First-principles data

At the r²SCAN+rVV10 level, C14H14CuN4O6 (P-1) shows an average atomic basin volume of copper from Bader analysis of 9.2 Å^3, an average atomic basin volume of carbon from Bader analysis of 8.4 Å^3, an average atomic basin volume of oxygen from Bader analysis of 15.7 Å^3, an average atomic basin volume of nitrogen from Bader analysis of 16.7 Å^3 and an average atomic basin volume of hydrogen from Bader analysis of 6.3 Å^3.
At the r2SCAN level, Ce<sub>3</sub>NiSi<sub>3</sub> (Imm2) shows an electric field gradient V<sub>zz</sub> at Ni of 6.51 ×10²¹ V/m², an asymmetry parameter η of the Ni EFG tensor of 0.45, a magnitude of the Ni quadrupole coupling constant of 25.5 MHz and a highest Ni NQR frequency of 13.2 MHz.
According to HSE06, a (11-20)-oriented CoRu<sub>2</sub> surface (P-6m2) (7.9 Å thick film) has a calculated band gap E<sub>g</sub> of 0.00 eV.
At the r²SCAN shifted to the HSE06 gap level, KLiBeF4 (P63) shows a direct absorption edge (α = 1 μm⁻¹) of 9.65 eV, a calculated onset–gap separation (E<sub>onset</sub> − E<sub>gap</sub>) of 0.43 eV, a direct absorption edge (α = 10 μm⁻¹) of 10.25 eV, an absorption coefficient at 589 nm from direct transitions of 0.00 per μm and a photovoltaic efficiency limit of a 0.5 μm film from direct optical transitions of 0.0 %.
At the r2SCAN level, Ga<sub>6</sub>Mg<sub>2</sub>Sr (Immm) shows a 44 component of the elastic stiffness tensor in Voigt notation of 36.4 GPa, a 55 component of the elastic stiffness tensor in Voigt notation of 24.8 GPa and a 66 component of the elastic stiffness tensor in Voigt notation of 38.1 GPa.
According to r2SCAN, GeMnNb (Pnma) has a closest Mn–Ge contact distance of 2.44 Å and a closest Nb–Ge contact distance of 2.67 Å.
At the r2SCAN level, AlBa<sub>3</sub>GaSi<sub>2</sub> (Imm2) shows a 3p-projected electron count per Al site in the occupied bands of 2.5, an occupied Al 3p band center relative to the Fermi level of -2.69 eV, a 3p-projected electron count per Si site in the occupied bands of 3.7 and an occupied Si 3p band center relative to the Fermi level of -1.78 eV.
At the PBEsol+DMFT level, Ba<sub>2</sub>LaO<sub>6</sub>Ru (P-1) (remark: not the ground state) shows a highest long-lived on-site d-electron moment in the paramagnetic (PM) phase of 2.403 Bohr magnetons and a largest instantaneous d-shell moment m<sub>inst</sub> of 2.711 Bohr magnetons.
At the r2SCAN level, Cu2AuPS4 (I-42m) shows an electron eff. mass (ab plane) of 0.21 m_0 and a c-axis electron effective mass of 0.23 m_0.
At the r²SCAN+rVV10 level, C<sub>4</sub>H<sub>12</sub>Br<sub>4</sub>PtS<sub>2</sub> (P2<sub>1</sub>/c) shows a hole effective mass at 16° from the normal to the ab plane of 7.0 m_0, a hole eff. mass (16° from a) of 9.8 m_0 and a b-axis hole mass m<sub>h</sub>,b of 14 m_0.
At the HSE06 level, IrNa<sub>4</sub>O<sub>4</sub> (C2/m) shows an enthalpy of formation of -1.25 eV/atom.
According to HSE06, Al<sub>4</sub>Hf<sub>2</sub>Y (I4/mmm) ((001) in-plane biaxial strain of -1.6%) has a N(E) within ~0.2 eV of E<sub>F</sub> of 0.545 states/eV per atom.
At the r2SCAN level, SrMg2F6 (P-31m) shows a 11 component of the elastic stiffness tensor in Voigt notation of 127 GPa, a 12 component of the elastic stiffness tensor in Voigt notation of 56.4 GPa, a 13 component of the elastic stiffness tensor in Voigt notation of 53.8 GPa, a 33 component of the elastic stiffness tensor in Voigt notation of 91.8 GPa, a 44 component of the elastic stiffness tensor in Voigt notation of 43.5 GPa and a 15 component of the elastic stiffness tensor in Voigt notation of 15.8 GPa.
According to LDA, Li<sub>3</sub>N (Pm-3m) (+1.5% uniaxial deformation along [001]) has an atomic volume of 14.5 Å3/atom. Experimentally, unstrained Li3N (P6/mmm) has a volume of 11.36 Å³/atom (diffraction).
At the r²SCAN+rVV10 level, BaBi2O4 (R-3m) shows an electric field gradient V<sub>zz</sub> at Ba of 4.38 ×10²¹ V/m², an asymmetry parameter η of the Ba EFG tensor of 0.00, a magnitude of the Ba quadrupole coupling constant of 25.0 MHz, a highest Ba NQR frequency of 12.5 MHz, an electric field gradient V<sub>zz</sub> at Bi of -77.9 ×10²¹ V/m² and an asymmetry parameter η of the Bi EFG tensor of 0.00.
At the r2SCAN level, La3RuSn (Pm) shows a total DOS at the Fermi energy calculated with SOC of 0.66 per eV per atom.